Computed values

Q: What does r²SCAN give for Cu2ZnZrSe4 (Fmm2)?
A: The lattice parameter a is 8.116 angstrom, the unit-cell edge length b is 8.123 angstrom, the unit-cell parameter c is 11.21 angstrom, the ρ$_{calc}$ is 5.386 g/cm^3 and the mean nearest-neighbour distance is 2.446 angstrom.

Task: estimate the rVV10 result for fluorite-type LaH$_{2}$ (Fm$\bar{3}$m).
Answer: lattice parameter a 5.687 angstrom
When it is measured, a = 5.667 Å (fluorite, X-ray diffraction).

Task: estimate the r²SCAN result for rhombohedral Sn$_{2}$Pb$_{3}$Se$_{3}$Te$_{2}$ (R$\bar{3}$m).
Answer: lattice parameter a 4.425 angstrom, unit-cell parameter c 54.19 angstrom, ρ$_{calc}$ 7.325 g/cm^3 and mean nearest-neighbour distance 3.112 angstrom

Q: What does r²SCAN+rVV10 give for rhombohedral C$_{2}$GeSi (R3m)?
A: The lattice parameter a is 2.895 angstrom, the unit-cell parameter c is 39.64 angstrom, the ρ$_{calc}$ is 4.320 g/cm^3, the mean nearest-neighbour distance is 1.848 angstrom, the distance from carbon to the closest atom in its first coordination shell is 1.540 angstrom and the maximum first-shell bond length around carbon is 1.850 angstrom.

Q: What does RPBE give for lacunar spinel GaNb$_{4}$S$_{8}$?
A: The lattice parameter a is 10.171 angstrom.
When it is measured, a = 9.985 Å (293 K, diffraction).

Q: What does HSE06 give for cubic RbBaHgBi (F$\bar{4}$3m)?
A: The lattice parameter a is 8.590 angstrom, the ρ$_{calc}$ is 6.626 g/cm^3, the mean nearest-neighbour distance is 3.720 angstrom and the smallest interatomic separation is 3.720 angstrom.

Task: estimate the r²SCAN result for orthorhombic ScZr$_{2}$As (Cmcm).
Answer: lattice parameter a 3.607 angstrom, unit-cell edge length b 10.65 angstrom, unit-cell parameter c 8.763 angstrom, ρ$_{calc}$ 5.964 g/cm^3 and mean nearest-neighbour distance 2.774 angstrom

Task: estimate the PBEsol result for Ga substituting for Pt (site 2 of 2) in Pt3Ni5 (C2/m) (1 in 9).
Answer: lattice parameter a 11.04 angstrom, unit-cell edge length b 2.630 angstrom, unit-cell parameter c 8.649 angstrom, average nearest-neighbor distance at the 12-coordinate dopant site 2.621 angstrom and volumetric strain based on volume per atom -0.755 %

Task: estimate the HSEsol result for tetragonal Mo$_{5}$Si$_{3}$ (I4/mcm).
Answer: lattice parameter a 9.558 angstrom and unit-cell parameter c 4.836 angstrom
In experiments on it, a = 9.648, c = 4.91 Å (W5Si3 type).

Q: What does r²SCAN give for orthorhombic MnPb$_{4}$ (Fmmm) ((001) in-plane biaxial strain of +1%) (remark: not the ground state)?
A: The lattice parameter a is 6.777 angstrom, the unit-cell edge length b is 6.795 angstrom, the unit-cell parameter c is 13.12 angstrom, the ρ$_{calc}$ is 9.718 g/cm^3, the mean nearest-neighbour distance is 2.942 angstrom and the distance from lead to the closest atom in its first coordination shell is 2.942 angstrom.

Q: What does r²SCAN+D3(BJ) give for CuAs2O4 (P42/mbc) (+0.75% biaxial strain in the (110) plane)?
A: The lattice parameter a is 8.563 angstrom, the unit-cell parameter c is 5.575 angstrom, the ρ$_{calc}$ is 4.507 g/cm^3, the mean nearest-neighbour distance is 1.812 angstrom, the distance from arsenic to the closest atom in its first coordination shell is 1.770 angstrom and the maximum first-shell bond length around arsenic is 1.831 angstrom.
When unstrained CuAs2O4 (trippkeite, P42/mbc) is measured, a = 8.59, c = 5.57 Å (single crystal, X-ray diffraction) and the density is 4.49 g/cm³ (single crystal).

Q: What does r²SCAN+D4 give for PbAlO(BO3) (Pnma)?
A: The lattice parameter a is 6.941 angstrom, the unit-cell edge length b is 5.733 angstrom and the unit-cell parameter c is 8.054 angstrom.
In the lab, it shows a = 6.921, b = 5.713, c = 8.021 Å (295 K, powder neutron diffraction, on the paper's own axes).

Q: What does PBE+D3 give for antifluorite Be2B (Fm-3m)?
A: The lattice parameter a is 4.506 angstrom.
As measured, it has a = 4.67 Å (cubic).

Task: estimate the r²SCAN result for a Cr dopant on a Sc site (CrSc) in delafossite ScCuO$_{2}$ (R$\bar{3}$m) (1-in-7 replacement).
Answer: lattice parameter a 3.180 angstrom, unit-cell parameter c 17.04 angstrom, average nearest-neighbor distance at the 6-coordinate dopant site 2.020 angstrom and volumetric strain based on volume per atom -2.149 %

Task: estimate the r²SCAN result for Sb substituting for Sn (next to 11 Ag and 1 Sn) in Ag8Sn3 (C2/m) (1 in 9).
Answer: lattice parameter a 9.452 angstrom, unit-cell edge length b 4.274 angstrom, unit-cell parameter c 10.76 angstrom, average nearest-neighbor distance at the 12-coordinate dopant site 3.043 angstrom and volumetric strain based on volume per atom 0.368 %

Task: estimate the r²SCANh result for fluorite-type LuH2 (Fm-3m).
Answer: lattice parameter a 5.001 angstrom
In the lab, LuH2 (Fm-3m) shows a = 5.032 Å (cubic fluorite, powder XRD).